Simulation summary

We ran r2SCAN+U on Ca₂VO₄ (space group P2₁/c, monoclinic) (remark: the magnetic order is undecided) and found that its net magnetic moment μ is 0.1 μB/atom. When YbPtGa (space group Pnma, orthorhombic) is calculated with r2SCAN, the imaginary part of the dielectric constant due to interband transitions at 3 eV is 8.9 and the imaginary part of the dielectric constant due to interband transitions at 5 eV is 6.0. When Cs₃F₂Cl (space group P3̄m1, trigonal) is calculated with PBEsol, the min. optical phonon freq. at Γ (imag. as negative) is 39.85 cm^-1, the mean high-frequency relative permittivity is 2.504, the zero-frequency electronic refractive index (directional average) is 1.582 and the extraordinary minus ordinary refractive index is 0.015. We ran HSE06+D3 on C2H4N2S2 (space group P21/c) and found that its computed direct gap Eg,dir is 3.288 eV. We ran r2SCAN on ScZr₂Cu (space group P4mm, tetragonal) and found that its formation energy from the elements is -0.1 eV atom⁻¹. When SrCu₂SbAs (space group P4/nmm, tetragonal) is calculated with r2SCAN, the atomic volume is 21 Å^3/atom. We ran r2SCAN on Li₃Cu₄F₁₂ (space group Im3̄, cubic) and found that its imaginary part of the dielectric constant due to interband transitions at 0.5 eV is 7.5, its imaginary part of the dielectric constant due to interband transitions at 0.75 eV is 7.0, its imaginary part of the dielectric constant due to interband transitions at 1 eV is 1.2, its imaginary part of the dielectric constant due to interband transitions at 1.25 eV is 0.07, its imaginary part of the dielectric constant due to interband transitions at 1.5 eV is 0.01 and its imaginary part of the dielectric constant due to interband transitions at 2 eV is 0.21. We ran r2SCAN on bcc molybdenum (+0.8% biaxial strain in the (111) plane) and found that its resistivity–mean free path product in the basal plane is 6.269 10⁻¹⁶ Ω m², its ρλ along the c-axis is 6.329 10⁻¹⁶ Ω m², its strain energy is 2.803 meV per atom and its mean in-plane stress σ∥ (positive = tensile) is 3.404 GPa. We ran r2SCAN with HSE06 band edges on Ni_Zr in La₄Zr₃O₁₂ (space group P1, triclinic) (site 1a at 0.84 0.7 0.46, in the growth that favours it most) and found that its E_form at the VBM (q = -3) is 10.16 eV and its E_form at the VBM (q = -4) is 14.96 eV. We ran r2SCAN on BaCu₂SiSe₃S (space group P1, triclinic) (remark: signs depend on the cell's orientation) and found that its nonlinear optical coefficient d32 is 2.84 pm/V, its nonlinear optical coefficient d23 is -2.25 pm/V, its nonlinear optical coefficient d31 is 1.34 pm/V and its nonlinear optical coefficient d33 is -1.20 pm/V. When TaCrC (space group P3m1, trigonal) (+1.5% biaxial strain in the (11-20) plane) is calculated with r2SCAN, the N(E) within ~0.2 eV of EF is 0.446 states/eV per atom, the average Fermi velocity is 3.935 10⁵ m/s, the strain energy is 8.948 meV per atom and the mean in-plane stress σ∥ (positive = tensile) is 7.870 GPa. When GdTaRu₂ (space group Fm3̄m, cubic) is calculated with r2SCAN, the mass per unit volume is 12.85 g cm⁻³, the energy relative to competing phases is 122 meV per atom, the cohesive energy of the solid is 6.41 eV atom⁻¹ and the Fermi-level density of states is 0.21 per eV per atom. When V_Zn in Zn₃BeS₄ (space group I4̄2m, tetragonal) (site 2a at 0 0 0) is calculated with r2SCAN with HSE06 band edges, the trap level Et − Ev (2-/-) is 1.42 eV and the trap depth Ec − Et (2-/-) is 2.58 eV. When a (0 0 1)-oriented surface of GaSbTe (space group Pnma, orthorhombic) is calculated with r2SCAN+rVV10, the surface formation energy is 0.2 J/m2. When In3Sb5O12 (space group I-43m) is calculated with r2SCAN, the rigidity modulus is 36.0 GPa, the Young's modulus (Y) is 94.0 GPa, the Poisson's ratio ν is 0.30, the mass per unit volume is 6.42 g cm⁻³, the hydrostatic bulk modulus is 80.2 GPa and the A^U is 0.33. We ran r2SCAN on Pd₄Cu₃Ga (space group I4/mmm, tetragonal) and found that its formation energy from the elements is -0.3 eV atom⁻¹. We ran r2SCAN on the (112) surface of Zr6ReOs2 (space group I4/mcm) and found that its workfunction is 3.8 eV. We ran HSE06 on NaNd₃GeS₇ (space group P6₃, hexagonal) (remark: 4f levels left out) and found that its computed lowest direct bandgap is 3.10 eV and its computed band gap with SOC is 2.84 eV. When CuAl2-type iron distannide is calculated with r2SCAN, the ε′(633 nm) is 12 and the ε″(633 nm) is 44. When Fe₃Co₄Ge₂ (space group P3̄m1, trigonal) is calculated with LDA, the computed energy band gap is 0.0 eV. We ran r2SCAN+rVV10 on amorphous germanium-tellurium-sulfur (15 at.% Ge, 15 at.% Te and 70 at.% S) (remark: a learned potential made the glass) and found that its average Born effective charge of Ge is 2.60 e, its average Born effective charge of S is -0.79 e and its average Born effective charge of Te is 1.07 e. When Si_Ga in Ca₂BiGaO₆ (space group P2₁/c, monoclinic) (in equilibrium with the phases into which the crystal would decompose) is calculated with r2SCAN with HSE06 band edges (remark: further charges may be stable), the E_form at the VBM (q = +1) is -0.21 eV and the E_form at the VBM (q = 0) is 2.51 eV. We ran PBEsol on ordered Hg₀.₂Zn₀.₈Te (space group Imm2, orthorhombic) (remark: without LO-TO splitting) and found that its highest-frequency Γ mode without LO–TO splitting is 188 cm^-1. When SrPdPtGe₂ (space group I4̄m2, tetragonal) is calculated with r2SCAN, the atomic volume is 20 Å^3/atom. We ran r2SCAN on Li₂TaNbO₆ (space group P4mm, tetragonal) and found that its no is 2.077 and its refractive index nc (E ∥ c) is 1.978. When La2Pt3Ge (space group R-3m) is calculated with r2SCAN, the net magnetic moment μ is 0.0 μB/atom. Experiment gives unstrained TiO2 (Pnma) a volume of 11.43 Å³/atom (diffraction). We ran r2SCAN on ramsdellite-type titanium dioxide (+1.2% biaxial strain in the (100) plane) and found that its atomic volume is 12 Å^3/atom. We ran r2SCAN on Rb₄MgCdSn₂ (space group C2/m, monoclinic) and found that its E_hull is 0.0 meV per atom, its cohesive energy of the solid is 1.79 eV atom⁻¹, its mass per unit volume is 3.50 g cm⁻³ and its E_form (SOC) is -0.259 eV atom⁻¹. When LuZnBe(PO₄)F₄ (space group Cm, monoclinic) is calculated with a hybrid's calculation of manganese's light (HSE06 ΔSCF on r2SCAN+U's structure, scaled to measurement), the emission energy Eem of Mn²⁺ is 2 eV. When NiTeSe (space group P3m1, trigonal) is calculated with r2SCAN+rVV10, the bulk modulus K is 61 GPa. When Cs5AgI4 (space group I4/mmm) is calculated with r2SCAN+rVV10, the in-plane electron effective mass m*ab is 0.35 m0. When Mg₆Pd₂Au (space group P3̄m1, trigonal) is calculated with r2SCAN, the avg. Bader charge (Mg) is 1.47 e, the avg. Bader charge (Pd) is -3.24 e and the avg. Bader charge (Au) is -2.35 e.